Calculated properties

melt-quenched amorphous Al–Ti–O (29.4 at.% Al, 8.8 at.% Ti and 61.8 at.% O) was studied in r²SCAN with HSE06's shift (remark: a learned potential made the glass), where its calculated Tauc gap equals 4.420 eV and its refractive index at 633 nm equals 1.870.

monoclinic PbTeO3 [C2/c, No. 15] was studied in r2SCAN, where its V/N equals 18.2 Å3/atom. Measurements on it find a volume of 17.46 Å³/atom (295 K, diffraction).

monoclinic Sr2CAs2ClBr [Cm, No. 8] (uniaxially strained by -0.5% along [010]) was studied in PBEsol, where its minimum optical phonon frequency ω_min at the Γ point (imaginary modes negative) equals 33.17 1/cm.

Within r²SCAN+U, monoclinic Sr3Co2TiO9 [C2, No. 5] (remark: metallic, and in good metals electrons carry most of the heat) is found to have a Pugh ratio (K/G) of 1.63, a longitudinal sound velocity of 6.70 km s⁻¹, a transverse elastic wave velocity vt of 3.90 km s⁻¹, a Debye velocity of 4.32 km s⁻¹, a Debye temp. of 568 K and a κL,min of 1.6 W/mK.

Hafnium-site niobium (Nb_{Hf}) in monoclinic HfSnSi2O7 [C2, No. 5] was studied in DD-RSH-CAM, where its E(2-/3-) - E_VBM equals 4.04 eV and its E_CBM - E(2-/3-) equals 1.15 eV.

Within r2SCAN, Sr2RhPtZn [Imm2] is found to have an interband part of Im ε(ω) at a photon energy of 0.5 eV of 31, an interband part of Im ε(ω) at a photon energy of 0.75 eV of 27, an interband part of Im ε(ω) at a photon energy of 1 eV of 18, an interband part of Im ε(ω) at a photon energy of 1.25 eV of 16, an interband part of Im ε(ω) at a photon energy of 1.5 eV of 18 and an interband part of Im ε(ω) at a photon energy of 2 eV of 12.

triclinic Fe4Ni7Cu [P-1, No. 2] was studied in r²SCAN with spin–orbit coupling, where its magnetocrystalline anisotropy constant equals 0.19 MJ/m³, its magnetocrystalline energy equals 0.014 meV per magnetic atom, its anisotropy field Ba equals 0.33 T, its κ (magnetic hardness) equals 0.34, its upper limit of the energy product equals 296 kJ/m³ and its spin-only magnetisation equals 1.46 T.

monoclinic Er2Rh3Ge5 [C2/c, No. 15] was studied in r2SCAN, where its N(EF) equals 0.44 per eV per atom.

Within r²SCAN+U, monoclinic LiInWF6 [C2/c, No. 15] is found to have a calculated minimum direct band gap of 2.26 eV and a calculated electronic band gap Eg with SOC included of 2.27 eV.

orthorhombic Ca(N3)2 [Fddd, No. 70] was studied in r2SCAN, where its one-dimensional r.m.s. amplitude of vibration of calcium atoms at 0 K equals 0.051 Å and its one-dimensional r.m.s. amplitude of vibration of nitrogen atoms at 0 K equals 0.068 Å.

orthorhombic KAuS [Cmcm, No. 63] was studied in r²SCAN with spin–orbit coupling, where its energy separation of the spin-split valence bands equals 0.00 meV, its VB spin-splitting coefficient α equals 0.00 eV Å, its energy separation of the spin-split conduction bands equals 0.00 meV and its conduction-band spin-splitting constant α equals 0.00 eV Å.

Within r2SCAN, cubic Ba2BiRuO6 [Fm-3m, No. 225] is found to have an avg. Bader vol. (Ba) of 23.3 Å^3, an avg. Bader vol. (Bi) of 15.6 Å^3, an avg. Bader vol. (Ru) of 9.7 Å^3 and an avg. Bader vol. (O) of 13.5 Å^3.